Calculated properties

Formula; Symmetry; System; Method; Remark; Result; experimental value
ScFeF6; R-3; -; r2SCAN meta-GGA; -; "mass per unit volume 3.19 g/cm³; energy relative to competing phases 13 meV per atom; E_coh 5.17 eV/atom"; -
Li2B2S5; Cmcm; -; r2SCAN meta-GGA; -; "mass per unit volume 1.82 g/cm³; energy relative to competing phases 7 meV per atom; E_coh 4.19 eV/atom"; -
LiBaBiTe; I4/mmm; -; r²SCAN+rVV10; -; "frequency of the lowest-lying optic mode at the zone centre -73 cm^-1; highest Γ-point phonon frequency without LO–TO splitting 350 cm^-1"; -
SnInI3; R-3; -; r²SCAN+rVV10; -; ΔH_f -0.47 eV/atom; -
Ga2Sc; Imma; -; r2SCAN meta-GGA; -; "modulus of rigidity (G) 55 GPa; modulus of elasticity 137 GPa"; -
Tl2AuBr; I4/mcm; -; r²SCAN+rVV10; -; ΔH_f -0.35 eV/atom; -
BiPb2Tl; P4/mmm; -; PBEsol, Reuss's bound at 300 K; -; Reuss lower bound on the bulk modulus at T = 300 K from GGA-PBEsol 41.4 GPa; -
Cs2HgSnF6; Fm-3m; -; r2SCAN meta-GGA; -; "mass per unit volume 4.95 g/cm³; E_coh 3.66 eV/atom"; -
Ni3Sb4; C2/m; (001) surface, 10.4 Å film; DFT (PBEsol); -; electronic density of states near the Fermi level (within about 0.2 eV) 0.444 states/eV per atom; -
CoCs3O4; Pmma; -; r²SCAN+U; -; mass per unit volume 4.48 g/cm³; -
Al3Pd2Ca; P6/mmm; -; DFT (PBE); -; ΔH_f -0.77 eV/atom; -
CsBa2Ta3O10; P4/mmm; -; r2SCAN meta-GGA; -; "clamped-ion dielectric permittivity ε(∞) 4.05; wavenumber of the softest optical phonon 44 cm^-1; highest zone-centre phonon wavenumber with the longitudinal-optical (LO) correction 949 cm^-1"; -
GaIn2N3; P-3m1; keeping the Sc2GaN3 lattice; HSE06 hybrid DFT; -; calculated bandgap energy 2.21 eV; -
wurtzite aluminium nitride; -; ε_biax = -0.5% in the (0001) plane; PET-MAD-S 1.6 (machine-learned potential); -; "energy relative to the unstrained structure 0.731 meV per atom; average in-plane stress (tensile positive) -2.275 GPa"; -
wurtzite zinc monoxide; P63mc; -; DFT (PBEsol); -; "minimum optical phonon frequency ω_min at the Γ point (imaginary modes negative) 94.79 cm^-1; lattice thermal conductivity at 300 K, averaged over x, y and z 46.75 W m⁻¹ K⁻¹; basal-plane (⊥ c) lattice thermal conductivity at T = 300 K 44.39 W m⁻¹ K⁻¹; κ_L along the c axis at 300 K 51.47 W m⁻¹ K⁻¹; mean phonon thermal conductivity κ_ph at 300 K, excluding phonon-isotope scattering 51.99 W m⁻¹ K⁻¹"; thermal conductivity = 0.54 W/(cm K), or 54 W/(m K) (wurtzite, approximate value), thermal conductivity = 60 W/(m K) (wurtzite, in the basal plane), thermal conductivity = 54 W/(m K) (single crystal, along c, 300 K)
Hf2CsSe6; Immm; -; r2SCAN meta-GGA; -; net spin moment 0.00 μB per atom; -
wurtzite beryllium monoxide; P63mc; -; DFT (PBEsol); -; "minimum optical phonon frequency ω_min at the Γ point (imaginary modes negative) 326.2 cm^-1; lattice thermal conductivity at 300 K, averaged over x, y and z 364.6 W m⁻¹ K⁻¹; basal-plane (⊥ c) lattice thermal conductivity at T = 300 K 364.4 W m⁻¹ K⁻¹; κ_L along the c axis at 300 K 365.0 W m⁻¹ K⁻¹; mean phonon thermal conductivity κ_ph at 300 K, excluding phonon-isotope scattering 372.2 W m⁻¹ K⁻¹"; thermal conductivity = 250 W/(m K) (substrate), thermal conductivity = 370 W/(m K) (bromellite, in the basal plane)
CuInTe2; I-42d; -; DFT (PBEsol); without LO-TO splitting; highest Γ-point phonon frequency 180 cm^-1; -
YLaS; P4/nmm; -; r2SCAN meta-GGA; -; cell volume per atom 28.1 A^3/atom; -
In6Cu5; P4/mmm; -; DFT (PBE); -; cell volume per atom 18.9 A^3/atom; -
FeNa5O3; Cmc21; -; r2SCAN meta-GGA; -; "mass per unit volume 2.70 g/cm³; energy relative to competing phases 55 meV per atom; E_coh 3.35 eV/atom"; -
AuCaAs(10-11) surface; P63/mmc; -; DFT (PBE); -; surface formation energy 0.59 J/m2; -
Al2GaN3; P-3m1; -; DFT (PBEsol); -; compression modulus 253 GPa; -
PtSeS; C2/m; -; r²SCAN+rVV10; -; net spin moment 0.00 μB per atom; -
c-trizirconium tetranitride; I-43d; -; HSE06 hybrid DFT; -; calculated min. direct gap 1.56 eV; "band gap = 1.6 eV (cubic Th3P4 type, direct; spectroscopy combined with theory, soft X-ray spectroscopy)"
CrAgTe2; R3m; -; r²SCAN+rVV10; -; cell volume per atom 25.8 A^3/atom; -
BaSe2 (barium diselenide); C2/c; -; HSE06 hybrid DFT; -; calculated min. direct gap 1.72 eV; -
Ga3NiCo2; R3m; -; r2SCAN meta-GGA; -; "mass per unit volume 8.18 g/cm³; energy relative to competing phases 39 meV per atom; E_coh 4.00 eV/atom; DOS at the Fermi level 0.33 per eV per atom"; -
FeCoK2O4; P2221; -; r²SCAN+U; -; "mass per unit volume 3.49 g/cm³; energy relative to competing phases 11 meV per atom"; -
rocksalt hafnium(IV) carbide; -; -; DFT (PBEsol); -; "unit-cell parameter a 4.605 angstrom; mass per unit volume 12.96 g/cm³; mean NN distance 2.303 angstrom; shortest center-to-vertex distance in the C coordination polyhedron 2.303 angstrom; longest C–X distance (X = first-shell neighbor) 2.303 angstrom"; a = 4.643 Å (NaCl type), density = 12.67 g/cm³ (rock salt, theoretical density)
MgMnSi2O6; P21/c; -; r²SCAN+U; the magnetic order is undecided; net spin moment 0.00 μB per atom; -
rock-salt SrO; Fm-3m; at 6 GPa; DFT (PBEsol); -; cell volume per atom 16.0 A^3/atom; SrO (Fm-3m) at ambient pressure: volume = 14.99 Å³/atom (diffraction)